compound	space group	system	method	remark	result	measured
K2Hf2O5	Pnna	-	r2SCAN shifted to the HSE06 gap	-	refractive index extrapolated to infinite wavelength 1.84; optical permittivity ε_opt 3.37; refractive index at a wavelength of 589 nm 1.86; zero-frequency electronic birefringence Δn(0) 0.028; birefringence value (Δn) at λ = 589 nm 0.031; Vd 46	-
La7BiBr12	R-3m	-	r2SCAN+rVV10	-	L* 47; a* coordinate in CIELAB color space 1; CIE b* -18; C* 18	-
YTiGe (1 0 1) surface	I4/mmm	top layer half a plane of Ti, then Y	r²SCAN	-	γ_surf 1.78 J/m^2	-
InPSeS3	P1	T/K = 600	r2SCAN+rVV10	-	lattice heat conductivity 1.4 W/m-K; isotopically pure κph 1.4 W/m-K; phonon thermal conductivity for a grain size of 100 nm 1.1 W/m-K; thermal diffusivity α (lattice only) 0.88 mm²/s; volumetric specific heat at constant volume 1.60 MJ/(m³ K); heat-capacity-weighted anharmonic phonon linewidth as a percentage of frequency 3.3	-
Ca2BiAlO6	P2_1/c	-	r²SCAN	-	volume 11.7 Å3/atom	-
orthorhombic Er5Si4	-	-	r²SCAN	metallic, and in good metals electrons carry most of the heat	Debye temperature θD 287 K; lower limit of lattice thermal conductivity 0.64 W/m-K	-
AlB2-type CrB2	-	-	MACE-MPA-0 (machine-learned potential)	-	volume 7.5 Å3/atom	volume 7.82 Å³/atom (diffraction)
Nd2O2Se	P-3m1	holes	HSE	-	900 K Seebeck coefficient when doped to 1e+18 carriers per cubic centimeter 703 μV/K; 900 K Seebeck coefficient when doped to 1e+19 carriers per cubic centimeter 505 μV/K; 900 K Seebeck coefficient when doped to 1e+20 carriers per cubic centimeter 308 μV/K; 900 K Seebeck coefficient when doped to 1e+21 carriers per cubic centimeter 122 μV/K	-
PbO on SbI3	-	-	r2SCAN+rVV10 with HSE06 band edges	this method failed a lab check: barrier for holes	valence band lineup (SbI3 measured from PbO) -0.979 eV	-
ZrNbFe2	Fm-3m	-	r²SCAN	-	Zr 4d orbital occupancy per atom 3.2; mean energy of the filled zirconium 4d states measured from the Fermi level -2.48 eV; Nb 4d orbital occupancy per atom 4.4; mean energy of the filled niobium 4d states measured from the Fermi level -2.40 eV; Fe 3d orbital occupancy per atom 6.9; mean energy of the filled iron 3d states measured from the Fermi level -2.01 eV	-
PbMgSn2Br8	P2/m	-	r2SCAN+rVV10 shifted to the HSE06 gap	-	refractive index extrapolated to infinite wavelength 2.22; optical permittivity ε_opt 4.91; refractive index at a wavelength of 589 nm 2.36; zero-frequency electronic birefringence Δn(0) 0.029; birefringence value (Δn) at λ = 589 nm 0.015; Vd 11	-
SrLa2Sn9	P4/mmm	-	r²SCAN	-	free-carrier plasma energy without interband screening 6.18 eV; minimum unscreened ħω_p over polarizations 6.11 eV; lowest plasmon frequency 13.27 eV; localised surface plasmon Q factor (−ε1/ε2) for 633 nm light 1.1; solar absorptivity of the opaque material 23 %; VLT (10 nm film) 21 %	-